Simulation summary

With r²SCAN, we obtain for RhAuGa₃ [P3m1] a compression modulus of 126 GPa.
Calculations on MnRhCoGa [F-43m] with DFT-LDA yield a compression modulus of 236 GPa.
With r²SCAN, we obtain for KNa(OH)₂ [P2₁/m] a compression modulus of 28 GPa.
Calculations on IrSbSe4 [P21/c] with r2SCAN+rVV10 yield a compression modulus of 54 GPa.
With r²SCAN, we obtain for MgZn2O3 [P-3m1] a compression modulus of 184 GPa.
Calculations on tetragonal Er₂Ge₂O₇ with r²SCAN yield a compression modulus of 156 GPa.
With r²SCAN, we obtain for MgSc₄S₅ [I4/m] a compression modulus of 100 GPa.
Calculations on MgInBi [F-43m] with r2SCAN+rVV10 yield a compression modulus of 41 GPa.
Calculations on Ca₂BiO₄ [Fd-3m] with r²SCAN yield a compression modulus of 107 GPa.
With r²SCAN, we obtain for Rb₂DyP₅O₁₅ [Cc] a compression modulus of 63 GPa.
Calculations on ZnAl2GeN4 [Pmn21] with r2SCAN+rVV10 yield a compression modulus of 202 GPa.
With r2SCAN+rVV10, we obtain for NiPS₃ [C2/m] a compression modulus of 40 GPa.
Calculations on Y₂HfCo₂ [Immm] with r²SCAN yield a compression modulus of 77 GPa.
With MACE-MPA-0 (machine-learned potential), we obtain for Ni₃Mn₃Ga₂ [Pmmm] (remark: not the ground state; doubtful: it relaxed to a cell whose proportions differ from the given one's by over 8%) a compression modulus of 128 GPa.
With r²SCAN, we obtain for Hf₂NiZn₃ [Pmm2] a compression modulus of 127 GPa.
With GGA-PBEsol, we obtain for ZrV₂N [P4/nmm] a compression modulus of 220 GPa.
Calculations on TiPdSi [Pnma] with r²SCAN yield a compression modulus of 179 GPa.
Calculations on SnSe₂ [P2/m] with r2SCAN+rVV10 yield a compression modulus of 37 GPa.
Calculations on CsAgI₂ [Cmcm] with r2SCAN+rVV10 yield a compression modulus of 18 GPa.
Calculations on Mg₃Zn₄Al₂ [C2/m] with r²SCAN yield a compression modulus of 63 GPa.
Calculations on Ca₆RuO₈ [Fm-3m] with r²SCAN yield a compression modulus of 113 GPa.
Calculations on WNi6Rh [I4/mmm] with r²SCAN yield a compression modulus of 238 GPa.
With r²SCAN, we obtain for VRh₄Zn₃ [Pmmm] a compression modulus of 203 GPa.
With r²SCAN, we obtain for AgCuO₂ [C2/m] a compression modulus of 64 GPa. Experiment gives it a bulk modulus of 118.2 GPa (high-pressure X-ray powder diffraction to 36 GPa).